Calculated properties

Formula	Symmetry	System	lab value	Method	Remark	Result
MnRhPt2	P4/mmm	-	-	DFT (r2SCAN)	-	maximum spin moment within an atomic sphere 4.00 μ_B
orthorhombic La6In5Sb	Immm, No. 71	-	-	DFT (r2SCAN)	metallic, and in good metals electrons carry most of the heat	Pugh's ratio B/G 2.28; longitudinal elastic wave velocity (vl) 3.40 km s⁻¹; shear sound velocity 1.79 km s⁻¹; average acoustic velocity 2.00 km s⁻¹; Debye temperature TD 190 K; minimum lattice thermal conductivity 0.40 W/(m K)
trigonal CaZn2P2(0001) surface	P-3m1, No. 164	outermost layer Zn, subsurface P, from the bulk band edges	CaZn2P2 (P-3m1): surface ionisation energy 5 eV (powder, photoelectron yield spectroscopy)	hybrid DFT (HSE06)	-	E_vac − E_VBM 4.68 eV
orthorhombic Ta5NiRu6	Immm, No. 71	-	-	DFT (r2SCAN)	-	atomic volume 15.2 Å³/atom
GaN/Ga0.5Al0.5N interface on a (0001) Al0.25Ga0.75N substrate	-	-	-	HSE06 with spin–orbit coupling	this method failed a lab check: barrier for holes	valence band offset Ev(GaN) − Ev(Al0.5Ga0.5N) 0.400 eV
NaAgF2	R-3m	-	-	DFT (r2SCAN)	-	electron effective mass m* 0.98 m_e
monoclinic Mg2V2O7 (magnesium pyrovanadate)	C2/m, No. 12	-	Mg2V2O7 (P-1): volume 12.13 Å³/atom (diffraction)	DFT-PBEsol	-	atomic volume 12.0 Å³/atom
monoclinic PdGa2I8	C2/m, No. 12	-	-	r2SCAN+rVV10 shifted to the HSE06 gap	-	computed E_onset − Eg 0.20 eV; direct absorption onset at α = 10 μm⁻¹ 2.28 eV; α_dir(589 nm) 1.4 per μm; theoretical maximum power conversion efficiency of a 0.5 μm thick solar cell from direct absorption 18.3 %
Y4Pt3Cu	Pmm2	-	-	DFT (r2SCAN)	-	average partial charge on yttrium by Bader partitioning 1.70 e; average partial charge on platinum by Bader partitioning -1.89 e; average partial charge on copper by Bader partitioning -1.14 e
monoclinic Ba4CuAu	P21/c, No. 14	-	-	DFT (r2SCAN)	-	per-atom electron population of the occupied Ba(5p) states 6.0; DOS-weighted average of E − EF over occupied Ba 5p states -14.65 eV; per-atom electron population of the occupied Cu(3d) states 9.9; DOS-weighted average of E − EF over occupied Cu 3d states -3.01 eV; per-atom electron population of the occupied Au(5d) states 9.8; DOS-weighted average of E − EF over occupied Au 5d states -4.90 eV
monoclinic AuCrO4	P21/m, No. 11	-	-	r2SCAN+U	-	ΔE_hull 86 meV/atom; D_calc 5.94 g/cm^3; formation energy per atom including spin-orbit coupling -1.060 eV/atom
Pmc21 AlInN2(100) [wurtzite (11-20)] on P21/c ZnAs2(100)	-	-	-	r2SCAN+rVV10	-	work of separation per unit area 1.27 J/m^2; minimum atom–atom distance between film and substrate 1.97 angstrom; interface dipole Δ -0.658 eV